Calculations on TlNiMnSe3 (space group P21/m) with DFT (r2SCAN) yield a (ρλ)_max (worst transport axis) of 92.6 ×10⁻¹⁶ Ω m² and a spin polarization of the current of 53 %.

With r2SCAN + spin-orbit coupling, we obtain for hole carriers in Sr2NCl (space group R-3m, no. 166) (remark: The holes are so heavy that they may hop rather than move in bands, which the calculation assumes) a thermoelectric power (TEP) at 600 K with doping of 1e+18 per cubic centimetre of 943 μV K⁻¹, a thermoelectric power (TEP) at 600 K with doping of 1e+19 per cubic centimetre of 745 μV K⁻¹, a thermoelectric power (TEP) at 600 K with doping of 1e+20 per cubic centimetre of 547 μV K⁻¹ and a thermoelectric power (TEP) at 600 K with doping of 1e+21 per cubic centimetre of 350 μV K⁻¹.

Calculations on TaNi3Pd2 (space group Cmmm, no. 65) with DFT (r2SCAN) yield a (ρλ)_max (worst transport axis) of 21.8 ×10⁻¹⁶ Ω m².

Calculations on Ca6Sb3As (space group P2_1/c, no. 14) with r2SCAN+rVV10 yield a band gap pressure coefficient of -38.4 meV/GPa, a calculated derivative of the band gap with respect to ln V of 1.31 eV, a calculated logarithmic volume derivative of the minimum direct bandgap of 1.31 eV and a modulus of hydrostatic compression of 34.0 GPa.

Calculations on HfRuRh2B (space group P4/mmm, no. 123) with DFT (r2SCAN) yield an absolute value of eQV_zz/h at the ruthenium nucleus of 67.9 MHz, a maximum ruthenium nuclear quadrupole resonance (NQR) frequency of 20.4 MHz, an EFG tensor eigenvalue V_zz for Rh of 3.47 ×10²¹ V/m², a η_Q(Rh) of 0.78, an EFG tensor eigenvalue V_zz for B of -0.16 ×10²¹ V/m² and a η_Q(B) of 0.00.

Calculations on CrSi (space group P213) with PET-OMAD-S (machine-learned potential) yield a VRH shear modulus G of 105.7 GPa, an E_Hill of 270.9 GPa, a second-order elastic constant C11 of 327.4 GPa, a second-order elastic constant C12 of 145.9 GPa, a second-order elastic constant C44 of 117.1 GPa and a Poisson's ratio (Voigt–Reuss–Hill average) of 0.281. In experiments on it, the Young's modulus is 269.78 GPa.

Calculations on BaMg7Zn5 (space group Imm2, no. 44) with DFT (r2SCAN) yield a CIELAB lightness L* of 91, a color coordinate a* of -1, a CIELAB b* of 2 and a C* of 2.

Calculations on Ni with DFT (PBEsol) yield a spin-resolved e-ph coupling parameter λ (minority spin) of 0.31 and a λ_tr (minority spin) of 0.34.

Calculations on ZnMn2(PO4)2·H2O (space group P2_1/c, no. 14) with r2SCAN+U yield a magnetic moment per atom of 0.00 Bohr magnetons per atom.

Calculations on PrScS3 (space group Pnma, no. 62) with DFT (r2SCAN) yield a modulus of elasticity in shear of 39 GPa and a Young modulus of 101 GPa.

With DFT (r2SCAN), we obtain for double perovskite Sr2ZnUO6 a zinc 3d occupation number per atom of 9.9, a zinc 3d band centre (filled states only, valence band top at zero) of -4.47 eV, a uranium 6d occupation number per atom of 1.8, a uranium 6d band centre (filled states only, valence band top at zero) of -3.34 eV, a uranium 5f occupation number per atom of 2.5 and a uranium 5f band centre (filled states only, valence band top at zero) of -2.03 eV.

With DFT (r2SCAN), we obtain for a (10-13)-oriented wurtzite AlP surface a surface formation energy of 1.18 J/m2.

With DFT (r2SCAN), we obtain for Li2CrVS4 (space group C2/m, no. 12) a separation of the two highest valence bands in the VBM spin channel of 0.01 eV.

Calculations on PdSnIn2 (space group Cmmm, no. 65) with DFT-LDA (remark: doubtful: it relaxed to a cell whose proportions differ from the given one's by over 8%) yield an E_form of -0.11 eV/atom.

With DFT (r2SCAN), we obtain for AgSbF6 (space group Fm-3m, no. 225) (remark: has imaginary modes; without LO-TO splitting) a highest phonon wavenumber at q = 0 (without LO–TO splitting) of 626 cm-1.

Calculations on Pa2IBr8 (space group C2/m, no. 12) with r2SCAN+rVV10 yield an energy above the convex hull of 80 meV atom⁻¹, a cohesive energy of 3.94 eV/atom, a density ρ of 4.57 g/cc and a ΔE_f with SOC of -1.490 eV/atom.

Calculations on a Mg-for-Ti substitution in tetragonal SrTiO3 with hybrid DFT (HSE06) (remark: sensitive to the host's soft mode; the perfect host can distort, which the reference lacks; the host may rearrange around Mg_Ti(0)) yield a total magnetic moment in charge state 0 of 0 Bohr magnetons.

Calculations on MnSiTe3 (space group R-3, no. 148) with r2SCAN+rVV10 yield an average QTAIM atomic volume of Mn of 13.6 Å³, an average QTAIM atomic volume of Si of 16.1 Å³ and an average QTAIM atomic volume of Te of 36.9 Å³.

Calculations on Zr(C2O4)(OH)2 (space group C2/c) with r2SCAN shifted to the HSE06 gap yield a long-wavelength limit of the optical refractive index n_∞ of 1.75, an electronic dielectric constant of 3.07, a refractive index at 589 nm of 1.78, an optical anisotropy Δn in the long-wavelength limit of 0.213, a birefringence at 589 nm of 0.229 and a reciprocal dispersive power of 43.

Calculations on CaLa5Ir4 (space group C2/m, no. 12) with DFT (r2SCAN) (remark: metallic, and in good metals electrons carry most of the heat) yield a ratio of bulk modulus to shear modulus of 3.65, a longitudinal acoustic velocity of 3.25 km/s, a speed of sound (transverse waves) of 1.45 km/s, a mean sound velocity v_m of 1.64 km/s, a T_D of 163 K and a κ_min of 0.38 W/mK.

With DFT (r2SCAN), we obtain for a disordered solid solution of ZnSiAsP (space group I-42d, no. 122) a mixing enthalpy of 7.2 meV atom⁻¹, an Ω (regular solution model) of 0.057 eV per shared site, a density ρ of 4.11 g/cc and a relative excess volume V^E/V_Vegard of -0.1 %.

With G0W0@r2SCAN, we obtain for In2V2O7 (space group C2/m, no. 12) (start: r²SCAN) a CBM exchange splitting ΔE_ex (G₀W₀/r²SCAN) of 0.43 eV and a VBM spin splitting from G0W0 with an r2SCAN starting point of 3.25 eV.

Calculations on ZnGa12Al6 (space group R-3, no. 148) with DFT (r2SCAN) yield a real part of the relative permittivity at 633 nm of -52 and an imaginary dielectric function ε_2(633 nm) of 24.

With DFT (r2SCAN), we obtain for V5Mn2Zn3 (space group C2/m, no. 12) (remark: the magnetic order is undecided) a magnetic moment per atom of 0.00 Bohr magnetons per atom.

With DFT (r2SCAN), we obtain for SrPtCu (space group Imma, no. 74) an average QTAIM atomic volume of Sr of 17.1 Å³, an average QTAIM atomic volume of Pt of 24.3 Å³ and an average QTAIM atomic volume of Cu of 15.9 Å³.

With DFT (r2SCAN), we obtain for Ga2O3 (space group Pbcn) (at 300 K) a median mean free path (MFP) of heat-conducting phonons of 37 nm, a median group velocity v_g of the heat carriers of 3.9 km/s and a median lifetime of heat-carrying phonons of 7.6 ps.

Calculations on B2 TiAu (space group Pm-3m, no. 221) (under an applied pressure of 2.5 GPa) with DFT (r2SCAN) yield an average DOS within approximately ±0.2 eV of the Fermi level of 0.777 states/eV per atom, a mean Fermi speed of 3.592 10⁵ m/s, a spin polarization near the Fermi level of 19.95 % and a largest local magnetic moment (spin contribution) of 0.818 Bohr magnetons. Measurements on TiAu (orthorhombic Pmma) at ambient pressure find an ordered moment of 0.15 μB (for Ti, neutron diffraction).

With DFT (r2SCAN), we obtain for HfRh2 (space group Pnma, no. 62) a Hf 5d contribution to N(E_F) in states per eV per Hf atom of 0.15 and a Rh 4d contribution to N(E_F) in states per eV per Rh atom of 0.69.

With DFT (r2SCAN), we obtain for chalcopyrite MgSiP2 (under an applied pressure of 1 GPa) a calculated band-gap energy of 1.58 eV. When MgSiP2 (chalcopyrite, I-42d) at ambient pressure is measured, the band gap is 2.03 eV (298 K, pseudodirect, E perpendicular to c, photoconductivity).

Calculations on Mn2VS6 (space group C2/m, no. 12) with r2SCAN+rVV10 yield a plasma frequency ω_p of 1.94 eV, a Fermi-surface rms average of v_F of 2.43 ×10⁵ m/s, a ρ_0 × λ of 35.2 ×10⁻¹⁶ Ω m², a smallest intraband plasma frequency of 0.19 eV, a ħω_p (max) of 2.49 eV and a product of resistivity and electron mean free path along the most favourable axis of 22.1 ×10⁻¹⁶ Ω m².

Calculations on the 121Sb Mössbauer spectrum of ScVSbO6 (space group C2/c, no. 15) with DFT (r2SCAN) yield a Sb Mössbauer isomer shift with respect to InSb of 7.79 mm/s, an antimony nuclear quadrupole coupling e²Qq of 3.23 mm/s, an EFG tensor eigenvalue V_zz for Sb of -7.38 ×10²¹ V/m² and a η_Q(Sb) of 0.66.

With r2SCAN+U, we obtain for LiGaVO4 (space group C2/m, no. 12) a gallium 4s occupation number per atom of 0.5, a gallium 4s band centre (filled states only, valence band top at zero) of -6.66 eV, a gallium 4p occupation number per atom of 0.7, a gallium 4p band centre (filled states only, valence band top at zero) of -4.87 eV, a vanadium 3d occupation number per atom of 2.9 and a vanadium 3d band centre (filled states only, valence band top at zero) of -3.51 eV.